Computed values

| compound | space group | system | expt. | theory | result |
|---|---|---|---|---|---|
| Ta2CSeTe | - | two-dimensional structure, 2L, parallel, top-layer Te over bottom-layer Ta | - | r2SCAN+D3(BJ) | unit-cell parameter a 3.366 Å; mean distance to the closest neighbouring atom 2.431 Å; thickness excluding van der Waals radii 15.38 Å; center-to-center interlayer distance 9.336 Å |
| gallium phosphate (GaPO4) | I-4 | - | GaPO4 (P3121): density = 3570 kg/m³ | HSE | unit-cell parameter a 4.988 Å; unit-cell parameter c 7.450 Å; crystallographic density Dx 2.951 g/cm3; mean distance to the closest neighbouring atom 1.575 Å; minimum distance from Ga to its nearest neighbors 1.819 Å; maximum first-shell Ga–neighbour separation r_max 1.819 Å |
| PtPd3Ni4 | I4/mmm | - | - | r²SCAN | unit-cell parameter a 3.813 Å; unit-cell parameter c 14.26 Å; crystallographic density Dx 12.00 g/cm3; mean distance to the closest neighbouring atom 2.606 Å; average distance between Pt and its 12 nearest neighbours 2.637 Å |
| La3Se4 | I-43d | - | a = 9.06 Å (diffraction) | GGA-PBEsol | unit-cell parameter a 8.948 Å |
| ScAg2 | I4/mmm | - | a = 3.519, c = 8.992 Å (MoSi2 type) | revPBE | unit-cell parameter a 3.600 Å; unit-cell parameter c 9.050 Å |
| AlB2-type yttrium diboride | - | - | a = 3.304, c = 3.846 Å (diffraction) | BEEF-vdW | unit-cell parameter a 3.294 Å; unit-cell parameter c 3.862 Å |
| chromium disilicide (CrSi2) | Fddd | (001)-plane biaxial strain: +3% | unstrained CrSi2 (C40, P6222): density = 4.988 g/cm³ (X-ray) | HSE | unit-cell parameter a 4.454 Å; unit cell dimension b 7.763 Å; unit-cell parameter c 8.189 Å; crystallographic density Dx 5.075 g/cm3; mean distance to the closest neighbouring atom 2.415 Å; minimum distance from Si to its nearest neighbors 2.415 Å |
| TiFeCoSi | P4_222 | - | - | GGA-PBEsol | unit-cell parameter a 5.684 Å; unit-cell parameter c 5.639 Å; crystallographic density Dx 6.954 g/cm3; mean distance to the closest neighbouring atom 2.421 Å |